formula; symmetry; case; functional; remark; result; experimental value
Cl3CsIn; I4/m, #87; structure from r2SCAN with the rVV10 vdW correction; LAK; -; theoretical minimum vertical gap between the valence and conduction bands 2.37 eV; optical gap 3.0 eV (charge-ordered distorted double perovskite, 300 K, optical absorbance)
HgInSbTe; I212121, #24; -; hybrid DFT (HSE06); -; theoretical minimum vertical gap between the valence and conduction bands 0.17 eV; -
CdP2Si; I-42d, #122; -; hybrid DFT (HSE06); -; "theoretical minimum vertical gap between the valence and conduction bands 1.98 eV; bandgap calculated with spin–orbit coupling (SOC) 1.97 eV"; smallest direct gap 2.71 eV (300 K, reflectance spectra), band gap 2.2 eV
As2FeO7Zn; P21/c, #14; -; hybrid DFT (HSE06); -; theoretical minimum vertical gap between the valence and conduction bands 2.13 eV; -
Ga2Ru; Fddd, #70; -; hybrid DFT (HSE06); -; "theoretical minimum vertical gap between the valence and conduction bands 1.50 eV; bandgap calculated with spin–orbit coupling (SOC) 0.57 eV"; optical gap 0.85 eV (300 K, direct)
NdPmSe4Tl2; P2/m, #10; -; hybrid DFT (HSE06); 4f levels left out; "theoretical minimum vertical gap between the valence and conduction bands 1.75 eV; bandgap calculated with spin–orbit coupling (SOC) 1.60 eV; theoretical min. direct gap (incl. SOC) 1.71 eV"; -
BaBr6GeRb2; P21/c, #14; -; r²SCAN+rVV10; -; theoretical minimum vertical gap between the valence and conduction bands 3.65 eV; -
HKO6PV; Pbca, #61; -; DFT (r2SCAN); -; theoretical minimum vertical gap between the valence and conduction bands 2.57 eV; -
K2TcF6; P-3m1; -; DFT (r2SCAN); -; theoretical minimum vertical gap between the valence and conduction bands 2.86 eV; -
BeCoGaTi; F-43m, #216; -; hybrid DFT (HSE06); -; "theoretical minimum vertical gap between the valence and conduction bands 1.83 eV; bandgap calculated with spin–orbit coupling (SOC) 0.77 eV"; -
Mo2S2Te4W; P3m1, #156; -; hybrid DFT (HSE06); -; "theoretical minimum vertical gap between the valence and conduction bands 0.11 eV; bandgap calculated with spin–orbit coupling (SOC) 0.00 eV"; -
K3BiPu2O9; Cm; -; hybrid DFT (HSE06); -; theoretical minimum vertical gap between the valence and conduction bands 2.19 eV; -
Al4C4Ce; I4/m, #87; -; hybrid DFT (HSE06); -; "theoretical minimum vertical gap between the valence and conduction bands 1.09 eV; bandgap calculated with spin–orbit coupling (SOC) 0.75 eV"; -
CaCuTeO5; C2/c; -; hybrid DFT (HSE06); -; "theoretical minimum vertical gap between the valence and conduction bands 3.52 eV; bandgap calculated with spin–orbit coupling (SOC) 3.47 eV"; -
Al2BaSe4; P4/nbm, #125; -; hybrid DFT (HSE06); -; "theoretical minimum vertical gap between the valence and conduction bands 4.07 eV; bandgap calculated with spin–orbit coupling (SOC) 3.74 eV; theoretical min. direct gap (incl. SOC) 3.92 eV"; -
AuLaSSrTe2; Cmcm, #63; -; hybrid DFT (HSE06); -; "theoretical minimum vertical gap between the valence and conduction bands 1.43 eV; bandgap calculated with spin–orbit coupling (SOC) 1.29 eV; theoretical min. direct gap (incl. SOC) 1.29 eV"; -
LaNiO2; C2/m; -; r²SCANh; -; "theoretical minimum vertical gap between the valence and conduction bands 2.62 eV; ρ 5.30 g/cm^3; energy relative to competing phases 174 meV atom⁻¹"; -
Ac3O8PuRb3; R-3m, #166; -; hybrid DFT (HSE06); -; theoretical minimum vertical gap between the valence and conduction bands 3.24 eV; -
BrCaNSr; R3m, #160; -; hybrid DFT (HSE06); -; "theoretical minimum vertical gap between the valence and conduction bands 3.23 eV; bandgap calculated with spin–orbit coupling (SOC) 3.22 eV"; -
NaPuSr2Te4; P2/m, #10; -; hybrid DFT (HSE06); -; theoretical minimum vertical gap between the valence and conduction bands 1.63 eV; -
AgF6LiZn2; C2/c, #15; -; hybrid DFT (HSE06); -; "theoretical minimum vertical gap between the valence and conduction bands 4.01 eV; bandgap calculated with spin–orbit coupling (SOC) 3.88 eV; theoretical min. direct gap (incl. SOC) 3.92 eV"; -
C2H4F2O6Pb2S2; C2/c, #15; -; hybrid DFT (HSE06); -; "theoretical minimum vertical gap between the valence and conduction bands 5.85 eV; bandgap calculated with spin–orbit coupling (SOC) 5.26 eV; theoretical min. direct gap (incl. SOC) 5.30 eV"; -
Cs2TlTiCl6; P-1; -; hybrid DFT (HSE06); -; "theoretical minimum vertical gap between the valence and conduction bands 2.73 eV; bandgap calculated with spin–orbit coupling (SOC) 2.65 eV"; -
V3OF11; P1; -; r²SCAN+U+rVV10; -; theoretical minimum vertical gap between the valence and conduction bands 1.94 eV; -